Simulation summary

Within r²SCAN, bixbyite aluminum oxide (remark: without LO-TO splitting) is found to have a highest phonon wavenumber at q = 0 (without LO–TO splitting) of 824 1/cm. Experimentally, Al2O3 (corundum, R-3c) has a highest zone-centre phonon of 751 cm⁻¹ (ceramic, Raman backscattering).
Within GGA-PBEsol, Ba2MgRh (R3m) (remark: without LO-TO splitting) is found to have a highest phonon wavenumber at q = 0 (without LO–TO splitting) of 272 1/cm.
Within GGA-PBEsol, SrCdBiF (P4/nmm) (remark: without LO-TO splitting) is found to have a highest phonon wavenumber at q = 0 (without LO–TO splitting) of 217 1/cm.
Within HSE, ScGeIO6 (P312) (remark: without LO-TO splitting) is found to have a highest phonon wavenumber at q = 0 (without LO–TO splitting) of 699 1/cm.